Computed values

CoBaLiF6 (space group P2_1/c) | r2SCAN+U shifted to the HSE06 gap | index of refraction along b at a wavelength of 589 nm 1.54 | principal refractive index at 589 nm (12° from a) 1.55 | refractive index at 589 nm at 13° to the c axis 1.63
SnIn2ZnAs4 (space group I-42m) | hybrid DFT (HSE06) | calculated widest gap in the density of states around E_F 0.528 eV | calculated highest occupied to lowest unoccupied eigenvalue gap 0.528 eV
Ga3InPNAs2 (space group Pmm2), SL with (m, n) = (1, 1) | DFT (r2SCAN) | theoretical density 5.377 g/cm^3 | average distance from each atom to its closest neighbor 2.308 Å | lattice parameter a 3.843 Å | unit-cell parameter b 3.846 Å | c 10.84 Å | average bond length from P to its 4 closest atoms 2.350 Å
AlNa3K6Sb4 (space group P6_3/mmc) | r2SCAN+rVV10 | cell volume per atom 33 Å^3/atom [experiment: volume 33.66 Å³/atom (diffraction)]
NiAl(110) on Hf-ended SrHfO3(101) (orthorhombic perovskite structure) | r2SCAN+rVV10 (remark: this method failed a lab check: a work of adhesion's change between two substrates) | interfacial work of separation 1.53 J m⁻² | work of adhesion W_ad (at most 2γ_metal) 1.53 J m⁻² | equilibrium wetting angle θ_eq 103 degrees
Ca2SrF6 (space group P-3m1) | HSEsol | calculated energy band gap 9.2 eV
alpha-Bi2O3 (space group P21/c), Bi vacancy, site 4e at 0.02 0.18 0.36 | r2SCAN with HSE06 band edges (remark: further charges may be stable) | (1−/2+) thermodynamic transition level above the valence band edge 0.77 eV | (1−/2+) thermodynamic transition level below the conduction band edge 2.60 eV | (3−/1−) thermodynamic transition level above the valence band edge 0.88 eV | (3−/1−) thermodynamic transition level below the conduction band edge 2.49 eV
Gd2Sn2O7 (space group Fd-3m), (211) surface | DFT (r2SCAN) (remark: with the H2O split) | H2O adsorption energy (ΔE_ads) at a cationic metal or metalloid center -3.89 eV